trigonal In5AlP5As in P3m1, #156; LAK; computed minimum direct energy gap 1.408 eV
cubic MgSnF6 in Fm-3m, #225; DFT-HSE06; computed minimum direct energy gap 7.483 eV
(11-20) trigonal ordered ZnS0.25Se0.75 surface in P3m1, #156, thickness t = 7.9 Å; DFT-HSE06; computed minimum direct energy gap 3.286 eV
trigonal ordered In0.25Al0.75As0.5P0.5 in P3m1, #156; DFT (LDA); computed minimum direct energy gap 1.522 eV
monoclinic Pb2MgMoO6 in C2/m, #12; MS-PBEl; computed minimum direct energy gap 2.103 eV
SrCa2TeN4 in Pmn21; r2SCANh; computed minimum direct energy gap 2.863 eV; median photon energy of the optical transitions 7.456 eV
monoclinic C3BrN in P2_1/m, #11, under an applied pressure of 1 GPa; DFT (LDA); computed minimum direct energy gap 2.902 eV
orthorhombic Na2Pt3O4 in Immm, #71, in the Na2Pd3O4 lattice; DFT-HSE06; computed minimum direct energy gap 1.808 eV
orthorhombic BiMoN3 in Ama2, #40; DD-r2SCANH; computed minimum direct energy gap 1.787 eV; median photon energy of the optical transitions 4.361 eV
orthorhombic ordered K0.25Rb0.75ClF in Amm2, #38, [001], [100] shear strain component = +5.4%; DFT-PBEsol; computed minimum direct energy gap 3.020 eV
Mg2CdZn2S5 in I-4m2; PBEsol+U; computed minimum direct energy gap 2.294 eV
rhombohedral In2PbMo2O8 in R-3m, #166; HSE03; computed minimum direct energy gap 2.717 eV
monoclinic ordered In0.5Al0.5P0.5As0.5 in Cm, #8; DFT-HSE06; computed minimum direct energy gap 1.860 eV
chalcopyrite AgAlSe2, +1% strain applied along the [001] axis; DFT-HSE06; computed minimum direct energy gap 2.318 eV; median photon energy of the optical transitions 6.593 eV; strain energy 0.225 meV atom⁻¹; tension-positive uniaxial stress 0.314 GPa; vs measured: unstrained AgAlSe2 (I-42d): band gap 2.55 eV
Ga4AsPSb2 in I-4, +1.5% uniaxial strain along [100]; r2SCAN-L; computed minimum direct energy gap 0.600 eV
Ba2SrCdS4 in P2/m; DFT-r2SCAN; computed minimum direct energy gap 2.354 eV
Cs2SnF2Br2Cl2 in Fmmm; DFT-PBEsol; computed minimum direct energy gap 2.683 eV
tetragonal MgBi2O6 in P4_2/mnm, #136, biaxially strained by -1% in the (001) plane; DFT-PBEsol (remark: doubtful: the k-points may have missed a band edge, or a crossing of bands); computed minimum direct energy gap 0.540 eV; vs measured: MgBi2O6 (P42/mnm): band gap 1.8 eV (approximate, n-type conducting)
LaAuSO2 in P21, -2.4% biaxial strain in the (001) plane; DFT-HSE06; computed minimum direct energy gap 2.600 eV; strain energy 7.202 meV atom⁻¹; average in-plane stress (tensile positive) -2.418 GPa
tetragonal PbHg2ZnS4 in I-42m, #121, in the CdHg2ZnS4 lattice; PBEsol0+SOC; computed minimum direct energy gap 2.903 eV
cubic Hf3SnO8 in P-43m, #215; DFT-HSE06; computed minimum direct energy gap 5.921 eV
orthorhombic CuCOBr in Pmn2_1, #31; SOGGA11-X; computed minimum direct energy gap 6.066 eV
rhombohedral ScBiSb2Te6 in R3m, #160; DFT-HSE06; computed minimum direct energy gap 0.823 eV
rhombohedral Au3TaSSe3 in R3m, #160, in the Ag3TaSSe3 lattice; DFT-HSE06; computed minimum direct energy gap 1.910 eV